{"compound": "Sc4Mg3Hf", "space_group": "P4/mmm, #123", "method": "r2SCAN meta-GGA", "ρ × λ (worst axis) [×10⁻¹⁶ Ω m²]": 53.4}
{"compound": "Hg2Sb2O7", "space_group": "Fd-3m", "system": "neutral Hg vacancy, 44-atom cell, from the pure elements", "method": "DFT (PBEsol)", "remark": "doubtful: a missing or small moment may come from starting with too little spin, or none", "formation enthalpy [eV]": 3.51}
{"compound": "InSI (indium sulfide iodide)", "space_group": "P21/c, #14", "method": "r²SCAN+rVV10 shifted to the HSE06 gap", "refractive index extrapolated to infinite wavelength": 2.31, "electronic part of the relative permittivity (εel)": 5.34, "refractive index at 589 nm": 2.46, "zero-frequency electronic birefringence Δn(0)": 0.073, "birefringence value (Δn) at λ = 589 nm": 0.100, "reciprocal dispersive power": 11}
{"compound": "Sr4SbP2", "space_group": "I-42d, #122", "method": "r²SCAN+rVV10", "Vzz at the Sr nucleus [×10²¹ V/m²]": -3.10, "asymmetry parameter of the electric field gradient at Sr": 0.94, "magnitude of the Sr quadrupole coupling constant [MHz]": 22.8, "Sr NQR frequency ν_NQR (highest line) [MHz]": 3.52, "Vzz at the Sb nucleus [×10²¹ V/m²]": 5.29, "asymmetry parameter of the electric field gradient at Sb": 0.00}
{"compound": "Ba2TaVS6", "space_group": "C2/m, #12", "method": "r2SCAN meta-GGA", "electron effective mass along b [m₀]": 0.44, "electron m* at 4° relative to the a axis [m₀]": 1.7, "me* (4° from c*) [m₀]": 13}
{"compound": "Sc6AlBi2", "space_group": "P-62m, #189", "method": "r2SCAN meta-GGA", "TC [K]": 484, "T_MFA [K]": 725, "Weiss temperature θW [K]": 705, "energy width of the spin-wave spectrum [meV]": 794}
{"compound": "HfZr2Rh2PdAl3", "space_group": "Amm2, #38", "method": "r2SCAN meta-GGA", "atomic volume [Å³ per atom]": 17.2}
{"compound": "Zn2Ga5Al2", "space_group": "P-1, #2", "method": "r2SCAN meta-GGA", "ε″ (interband, 3 eV)": 10, "ε″ (interband, 5 eV)": 2.0}
{"compound": "Al2Te3 (aluminum telluride)", "space_group": "R3, #146", "method": "r²SCAN+rVV10", "electron band mass [m₀]": 0.33}
{"compound": "C17H14O8", "space_group": "P-1, #2", "method": "r²SCAN+rVV10", "energy above the convex hull [meV per atom]": 265, "cohesive energy [eV per atom]": 5.15, "density ρ [g/cc]": 1.63}
{"compound": "CuBSeS", "space_group": "I212121, #24", "method": "r2SCAN meta-GGA", "Cu a-axis RMS displacement at 298 K [Å]": 0.107, "root-mean-square displacement of copper atoms along b at 298 K [Å]": 0.094, "rms displacement of Cu along c at 298 K [Å]": 0.103, "B a-axis RMS displacement at 298 K [Å]": 0.079, "root-mean-square displacement of boron atoms along b at 298 K [Å]": 0.079, "rms displacement of B along c at 298 K [Å]": 0.079}
{"compound": "FeB", "space_group": "Cmcm", "system": "+4.5% shear strain between [100] and [001]", "method": "rVV10+SOC", "magnetic moment per atom [Bohr magnetons per atom]": 0.72, "measured": "unstrained FeB (Pnma): saturation moment per atom 0.549 μB (powder, magnetometry)"}
{"compound": "MgGa2TiO6", "space_group": "R3, #146", "method": "r2SCAN meta-GGA", "Vzz at the Mg nucleus [×10²¹ V/m²]": 0.74, "asymmetry parameter of the electric field gradient at Mg": 0.00, "magnitude of the Mg quadrupole coupling constant [MHz]": 3.58, "Mg NQR frequency ν_NQR (highest line) [MHz]": 1.07, "Vzz at the Ti nucleus [×10²¹ V/m²]": 2.60, "asymmetry parameter of the electric field gradient at Ti": 0.00}
{"compound": "AuSn3P", "space_group": "P21/m, #11", "method": "r²SCAN+rVV10", "reflectance at 450 nm [%]": 57, "reflectance at 550 nm [%]": 57, "reflectance at 633 nm [%]": 62, "reflectance at 650 nm [%]": 62}
{"compound": "MgBeH4", "space_group": "I41/amd, #141", "method": "r2SCAN meta-GGA", "electron effective mass in the ab plane [m₀]": 0.51, "electron effective mass along c [m₀]": 0.38}
{"compound": "Sc2Pd2Ge3", "space_group": "Cmcm", "system": "(110) surface, 7.8 Å film", "method": "HSE06 hybrid DFT", "remark": "doubtful: it includes the strain energy of another functional's geometry", "γ_surf [J/m²]": 1.40}